Simulation summary

According to MS2, fcc Pt has a rigidity modulus μ of the isotropic aggregate of 59.3 GPa, an E (polycrystalline average) of 167 GPa, a ν (polycrystalline) of 0.406, a single-crystal elastic constant C11 of 361 GPa, a single-crystal elastic constant C12 of 265 GPa and a single-crystal elastic constant C13 of 265 GPa. As measured, it has a shear modulus of 61 GPa (polycrystal, 291 K, pure, cast), a Young's modulus of 168 GPa (293 K), a Poisson's ratio of 0.38 (293 K), a C11 of 347 GPa (fcc) and a C12 of 250.7 GPa (fcc, 298 K). At the LAK level, cubic BaF2 in Fm-3m shows a rigidity modulus μ of the isotropic aggregate of 25.3 GPa, an E (polycrystalline average) of 67.1 GPa, a ν (polycrystalline) of 0.325, a single-crystal elastic constant C11 of 95.6 GPa, a single-crystal elastic constant C12 of 47.9 GPa and a single-crystal elastic constant C13 of 47.9 GPa. When it is measured, the shear modulus is 25.16 GPa (fluorite, single crystal, 295 K, Hill average of single-crystal constants, ultrasonic pulse), the Young's modulus is 65 GPa, the Poisson's ratio is 0.31 (cubic, 293 K, polycrystal average from single-crystal data), the C11 is 89.15 GPa (cubic, single crystal, 298 K) and the C12 is 40 GPa (single crystal, 300 K, adiabatic). According to vdW-DF2, delta-Ni<sub>2</sub>Si (remark: it relaxed far from the starting structure) has a rigidity modulus μ of the isotropic aggregate of 36.8 GPa, an E (polycrystalline average) of 102 GPa, a ν (polycrystalline) of 0.383, a single-crystal elastic constant C11 of 154 GPa, a single-crystal elastic constant C12 of 143 GPa and a single-crystal elastic constant C13 of 108 GPa. Experimentally, it has a Young's modulus of 160.88 GPa. According to vdW-DF2, Ca3Al2Si3O12 in Ia-3d has a rigidity modulus μ of the isotropic aggregate of 96.7 GPa, an E (polycrystalline average) of 239 GPa, a ν (polycrystalline) of 0.234, a single-crystal elastic constant C11 of 284 GPa, a single-crystal elastic constant C12 of 82.4 GPa and a single-crystal elastic constant C13 of 82.4 GPa. Measurements on it find a shear modulus of 107.4 GPa (cubic garnet, ceramic, ultrasonic interferometry), a Poisson's ratio of 0.234 (295 K, Voigt-Reuss-Hill average of measured elastic constants), a C11 of 318.9 GPa (grossular garnet, single crystal, 300 K) and a C12 of 91 GPa (295 K, Brillouin scattering). At the PBE0 level, rock-salt PbTe in Fm-3m shows a rigidity modulus μ of the isotropic aggregate of 26.9 GPa, an E (polycrystalline average) of 66.6 GPa, a ν (polycrystalline) of 0.240, a single-crystal elastic constant C11 of 116 GPa, a single-crystal elastic constant C12 of 5.7 GPa and a single-crystal elastic constant C13 of 5.7 GPa. Experimentally, PbTe (Fm-3m) has a shear modulus of 22.6 GPa, a Young's modulus of 56 GPa (cubic, polycrystal, 293 K), a Poisson's ratio of 0.26, a C11 of 105.3 GPa (single crystal, 300 K) and a C12 of 7.64 GPa (altaite, 298 K). According to r2SCAN+rVV10, Ti3SiC2 in P63/mmc has a rigidity modulus μ of the isotropic aggregate of 151 GPa, an E (polycrystalline average) of 360 GPa, a ν (polycrystalline) of 0.195, a single-crystal elastic constant C11 of 388 GPa, a single-crystal elastic constant C12 of 92.5 GPa and a single-crystal elastic constant C13 of 108 GPa. Measurements on it find a shear modulus of 143 GPa (polycrystal, ultrasound), a Young's modulus of 320 GPa (312 MAX phase, ceramic, approximate) and a Poisson's ratio of 0.2 (polycrystal). According to r2SCAN+D3, Nb<sub>4</sub>AlC<sub>3</sub> MAX phase has a rigidity modulus μ of the isotropic aggregate of 159 GPa, an E (polycrystalline average) of 388 GPa, a ν (polycrystalline) of 0.223, a single-crystal elastic constant C11 of 453 GPa, a single-crystal elastic constant C12 of 133 GPa and a single-crystal elastic constant C13 of 141 GPa. As measured, Nb4AlC3 (P63/mmc) has a shear modulus of 127 GPa (413 MAX phase), a Young's modulus of 306 GPa (413 MAX phase) and a Poisson's ratio of 0.2 (413 MAX phase). At the B3LYP level, tetragonal ZrSiO<sub>4</sub> in I4<sub>1</sub>/amd, #141 shows a rigidity modulus μ of the isotropic aggregate of 105 GPa, an E (polycrystalline average) of 271 GPa, a ν (polycrystalline) of 0.291, a single-crystal elastic constant C11 of 397 GPa, a single-crystal elastic constant C12 of 59.5 GPa and a single-crystal elastic constant C13 of 150 GPa. In experiments on it, the shear modulus is 109 GPa (zircon, single crystal, 298 K, isotropic average, nonmetamict), the Young's modulus is 226 GPa (zircon, ceramic, 293 K, sintered thin rods), the Poisson's ratio is 0.25 (zircon, 298 K), the C11 is 423 GPa (zircon), the C12 is 70.3 GPa (zircon) and the C13 is 149 GPa (zircon).